According to r²SCAN+rVV10, Ba5Sb3F (I4/mcm) has a bulk modulus B of 30 GPa.

According to r²SCAN, the (100) surface of Ba3Sc2O5F2 (I4/mmm) (top layer Ba3Sc2O5F2, then Ba3Sc2O5F2) has an outward relaxation of surface Sc atoms relative to the slab center of -0.11 Å and an outward relaxation of surface F atoms relative to the slab center of -0.51 Å.

At the r²SCAN+rVV10 level, a GeSe(100)/TlErS2(0001) junction shows a work per unit area to separate the interface into two free surfaces of 0.23 J/m^2, a shortest film–substrate distance of 3.28 Å and an interfacial dipole of 0.07 eV.

At the r²SCAN level, a neutral missing Ti atom in Ti2VGe6 (C222) (cell size N_atoms = 36) shows a mean density of states in a window of roughly ±0.4 eV centred on EF of 0.425 states/eV per atom.

According to r²SCAN, LiGeF5 (C2/c) has a ⟨q_Bader⟩(Li) of 0.92 e, a ⟨q_Bader⟩(Ge) of 2.83 e and a ⟨q_Bader⟩(F) of -0.75 e.

According to r²SCAN, hexagonal Li2Ca has an interband part of Im ε(ω) at a photon energy of 0.5 eV of 33, an interband part of Im ε(ω) at a photon energy of 0.75 eV of 9.9, an interband part of Im ε(ω) at a photon energy of 1 eV of 4.8, an interband part of Im ε(ω) at a photon energy of 1.25 eV of 3.1, an interband part of Im ε(ω) at a photon energy of 1.5 eV of 2.2 and an interband part of Im ε(ω) at a photon energy of 2 eV of 1.2.

According to HSE06, Cl replacing O in cubic BaZrO3 (remark: further charges may be stable) has a charge-state transition level (0/+) referenced to the VBM of 4.69 eV and a charge-state transition level (0/+) under the CBM of 0.00 eV.

According to r²SCAN+rVV10, Pr2BC (C2/m) has a DOS(EF) of 0.60 per eV per atom.

According to r²SCAN, Y5Au4Al (P4/mmm) has a V/N of 23.2 Å³/atom.

At the r²SCAN+rVV10 level, La6AgTe8 (R-3) shows a number of electrons in occupied 4d states per Ag atom of 9.9, a centre of gravity of the occupied Ag 4d states with respect to the Fermi energy of -5.14 eV, a number of electrons in occupied 5d states per La atom of 2.1, a number of electrons in occupied 4f states per La atom of 0.2, a centre of gravity of the occupied La 4f states with respect to the Fermi energy of -2.53 eV and a number of electrons in occupied 5s states per Te atom of 1.6.

At the HSE06 level, the (10-11) surface of Ba2LaFe3O9 (P-3m1) (top layer half a layer of FeO2, then BaO, from the bulk band edges) shows a conduction band minimum below the vacuum level of 4.49 eV.

At the r²SCAN level, Rb3Ag2HP4O14 (P-1) shows a ΔHf of -1.99 eV per atom.

At the r²SCAN level, CsLi2(SH)3 (P21/m) shows a ΔE_hull of 0.0 meV atom⁻¹, an atomisation energy per atom of 3.08 eV per atom and a calculated density of 2.31 g cm⁻³.

According to r²SCAN+rVV10, Bi2Ge2Te5 (R3m) (at T = 300 K) has a lattice thermal conductivity κL of an individual 100 nm crystallite along the a axis of 1.6 W/(m·K), a grain-interior phonon thermal conductivity parallel to b at 100 nm grain size of 1.6 W/(m·K) and a c-axis κph within one 100 nm crystallite of 0.23 W/(m·K).

According to r²SCAN+rVV10, C12H14N2O (P21) has an E(VB) − E(VB−1) of 0.13 eV.

At the r²SCAN level, amorphous Al76Si16Y8 oxide (remark: a learned potential made the glass) shows a static relative permittivity εr of 8.644.

At the r²SCAN level, In3BSb4 (I-42m) shows a ΔHf of -0.01 eV per atom.

At the HSE06+D3(BJ) level, SnSiSe4 (P-1) shows a V/N of 22.4 Å³/atom.

According to r²SCAN, Ag3F (P21/m) has a shear modulus of 19.6 GPa, an E of 54.7 GPa, a Poisson's ratio (μ) of 0.40, a calculated density of 9.19 g cm⁻³, a bulk modulus under hydrostatic loading of 87.4 GPa and a universal anisotropy of 0.96.

According to r²SCAN with HSE06 band edges, a F interstitial defect in beta-Ga2O3 (C2/m) has a 0–0 transition energy for electron capture starting from charge state 0 of 2.66 eV and a PL band width W(300 K) for electron capture by the 0 state of 0.83 eV.

At the r²SCAN+rVV10 level, the (100) surface of Pr4SnBi2 (I-42d) shows a surface energy σ of 0.97 J/m^2.

At the r²SCAN+rVV10 level, a Pd(100) contact to 1L-MoSi2N4 shows an unrelaxed work of separation W_sep of 0.692 J/m^2, a sheet-to-surface distance of 2.533 Å, a contact work function of 5.149 eV and a vacuum level change (sheet-covered minus bare surface) of -1.153 eV.

At the PET-OMat-S (machine-learned potential) level, MgCd2Zn2O5 (Imm2) (remark: without LO-TO splitting) shows a highest phonon wavenumber at q = 0 (without LO–TO splitting) of 545 cm-1.

At the r²SCAN with HSE06 band edges level, N on O's site in Tm4O4(BO3)Cl (P21/c) (site 4e at 0.27 0.11 0.96) shows a number of unpaired electrons (q = +2) of 1, a number of unpaired electrons (q = +1) of 0.00, a number of unpaired electrons (q = 0) of 1 and a number of unpaired electrons (q = -1) of 0.00.

At the r²SCAN level, RbLuO2 (R-3m) shows a me* of 0.56 m0.

At the PBEsol+D3 level, H (Pa-3) (P = 4 GPa) (remark: without LO-TO splitting) shows a highest phonon wavenumber at q = 0 (without LO–TO splitting) of 4059 cm-1. When H2 (P63/mmc) at ambient pressure is measured, the highest zone-centre phonon is 4150 cm⁻¹ (coherent Raman spectroscopy of the Q1(0) vibron).

At the r²SCAN with HSE06 band edges level, S replacing N in MgZrN2 (R-3m) (at the chemical potential limit most favorable to the defect) (remark: further charges may be stable) shows a formation energy at the VBM for charge state +1 of 0.22 eV and a formation energy at the VBM for charge state 0 of 2.26 eV.

According to r²SCAN with HSE06 band edges, Zn replacing Mg in rutile MgF2 has a 0–0 transition energy for electron capture starting from charge state +1 of 7.32 eV, a Franck–Condon shift for electron capture at charge +1 of 1.76 eV, an average phonon energy ⟨ħω⟩ for electron trapping at a defect of charge +1 of 67 meV, a Huang–Rhys factor (lower bound) for electron capture in the +1 charge state of 26.4, a classical electron capture barrier ΔEb (initial charge +1) of 4.37 eV and a peak emission energy Eem for electron capture at charge +1 (if radiative) of 5.55 eV.

At the r²SCAN+rVV10 level, K2NpTe3 (C2/m) shows an atomisation energy per atom of 3.65 eV per atom, a calculated density of 5.18 g cm⁻³ and a ΔEf with SOC of -1.261 eV per atom.

At the r²SCAN+D3(BJ) level, CdTiO3 (R3c) (on the lattice of MgTiO3) (remark: without LO-TO splitting) shows a highest phonon wavenumber at q = 0 (without LO–TO splitting) of 918 cm-1. In the lab, unstrained CdTiO3 (R-3) shows a highest zone-centre phonon of 694 cm⁻¹ (powder, Raman spectroscopy).

At the r²SCAN+DMFT at 600 K with J = 0.64 eV and a fixed double counting level, cubic CoSe2 (Pa-3) (j: 0.64, double counting: fixed, bands: r2scan, kelvin: 600) shows a proportion of states on the magnetic ions at the poorer edge of the DMFT band gap, defined as 0 if the gap is absent or set by a broad band of 0.00 %.

According to r²SCAN, BaCu3V2O8(OH)2 (C2/m) has a linear pressure coefficient of Eg of -10.4 meV/GPa, a calculated volumetric deformation potential of the energy gap of 0.95 eV, a calculated logarithmic volume derivative of the minimum direct bandgap of 0.63 eV, a slope of ln(magnetic moment) vs. ln(volume) of 0.16 and a bulk modulus under hydrostatic loading of 90.6 GPa.